DFT results

Task: estimate the r²SCAN result for Cs2TlGa3F12 (R-3m).
Answer: E_form -2.9 eV atom⁻¹

Q: What does HSE give for interstitial Ag in amorphous TiO2 (remark: this method failed its lab check; a learned potential made the glass)?
A: The standard deviation of the (+2/+1) trap level above E_V among sites is 0.18 eV.

Q: What does r²SCAN+rVV10 give for Ag2Bi2US6 (C2/m)?
A: The electron DOS mass m_de is 1.9 m₀, the N_c at 300 K is 6.5e+19 cm⁻³, the splitting between the lowest CB and the next like-spin CB is 0.10 eV, the hole eff. mass is 9.7 m₀, the hole density-of-states effective mass is 10 m₀ and the effective density of states at the valence band edge at 300 K is 8.2e+20 cm⁻³.

Task: estimate the rVV10 result for a two-dimensional crystal of Ni3GaTe2 (2L, θ = 180°, Te atop Ni).
Answer: near-Fermi-level density of states (DOS, window half-width ≈ 0.2 eV) 0.681 states/eV per atom and interlayer binding energy of the bilayer 0.464 J/m^2

Task: estimate the r²SCAN result for CuHf4S8 (P3m1).
Answer: theoretical E_g 0.0 eV

Task: estimate the r²SCAN with HSE06 band edges result for Ge on P's site in RuP3 (P-1) (site 2i at 0.33 0.08 0.32, in the growth that favours it most).
Answer: formation energy with the Fermi level at midgap 0.57 eV

Q: What does r²SCAN+rVV10 give for Li3Y3PuSe8 (R-3m)?
A: The hull distance is 40 meV per atom, the crystal binding energy relative to isolated atoms is 4.74 eV atom⁻¹, the crystallographic density D_x is 5.27 g/cm3 and the formation enthalpy with spin-orbit coupling is -1.857 eV atom⁻¹.

Q: What does r²SCAN+rVV10 give for Sc2Ti5B8C3 (P-3m1)?
A: The shear modulus is 227 GPa and the Young's modulus is 516 GPa.

Q: What does HSE give for monoclinic CaGa2O4?
A: The theoretical smallest direct band-gap energy E_g,dir is 4.88 eV and the theoretical SOC-corrected band gap is 4.88 eV.

Task: estimate the HSE06 + spin-orbit coupling result for holes in Sn3SeS2 (P-3m1).
Answer: thermoelectric power at 300 K and a carrier density of 1e+19 cm⁻³ 234 μV K⁻¹, thermoelectric power at 300 K and a carrier density of 1e+20 cm⁻³ 73 μV K⁻¹ and thermoelectric power at 300 K and a carrier density of 1e+21 cm⁻³ 35 μV K⁻¹

Q: What does r²SCAN give for Sr3Ta4O12 (Im-3)?
A: The DOS(E_F) (with SOC) is 0.18 per eV per atom.

Q: What does r²SCAN give for amorphous Hf59Al29Zr12 oxide (remark: a learned potential made the glass)?
A: The zero-frequency dielectric constant is 16.213.

Task: estimate the r²SCAN result for Ca2(PO4)Cl (Pbcm).
Answer: splitting of the top two valence bands 0.00 eV

Q: What does r²SCAN with HSE06 band edges give for S vacancy in Zn4SeS3 (P-43m) (in the growth that favours it most)?
A: The formation energy with the Fermi level at midgap is 1.98 eV.

Task: estimate the PET-OMat-S (machine-learned potential) result for CdO (F-43m).
Answer: mean atomic volume 17 Å^3/atom
When CdO (Fm-3m) is measured, the volume is 12.94 Å³/atom (diffraction).

Q: What does HSE give for RhPdAs (P4/nmm) (remark: without LO-TO splitting)?
A: The maximum zone-center phonon frequency (no LO-TO splitting) is 297 cm-1.

Q: What does r²SCAN+rVV10 shifted to the HSE06 gap give for MnTc2O8 (C2/m)?
A: The theoretical E_onset − E_g is 0.07 eV, the absorption threshold for vertical transitions at α = 10 μm⁻¹ is 2.71 eV, the direct contribution to the absorption coefficient at 589 nm is 0.00 per μm and the limiting efficiency of a 0.5-micrometre-thick solar cell based on the direct absorption spectrum is 10.0 %.

Task: estimate the HSE result for PdSnS2 (R-3m).
Answer: mean atomic volume 18 Å^3/atom

Task: estimate the r²SCAN result for AgSCN (R3m).
Answer: incompressibility 28 GPa

Task: estimate the SOGGA result for BaAgGa3 (Fmm2).
Answer: near-Fermi-level density of states (DOS, window half-width ≈ 0.4 eV) 0.427 states/eV per atom

Task: estimate the r²SCAN + spin-orbit coupling result for BaCrN3 (P21/m).
Answer: magnetocrystalline anisotropy constant 0.068 MJ/m³, magneto-crystalline anisotropy energy E_MCA 0.032 meV per magnetic atom and spin magnetisation 0.16 T

Q: What does r²SCAN+rVV10 give for Ba3Ca2As4 (C2/m)?
A: The unscreened plasma frequency is 0.29 eV, the RMS Fermi velocity is 2.05 ×10⁵ m/s, the minimum plasma frequency is 0.10 eV, the plasma frequency along the direction where it is highest is 0.40 eV and the resistivity–mean free path product along the best axis is 797 ×10⁻¹⁶ Ω m².

Task: estimate the r²SCAN result for Cr4SnSe8 (R-3m).
Answer: high-frequency edge of the phonon DOS 264 cm-1, average phonon wavenumber 149 cm-1, Debye temperature from the mean phonon frequency 286 K, widest gap in the phonon density of states 0 cm-1, zero-point energy 27.7 meV per atom and c_v at 298 K 0.322 J/g·K

Q: What does r²SCAN give for EuIrSn2 (Cmcm)?
A: The mean Bader effective charge Q_B of Eu is 1.31 e, the mean Bader effective charge Q_B of Ir is -1.50 e and the mean Bader effective charge Q_B of Sn is 0.09 e.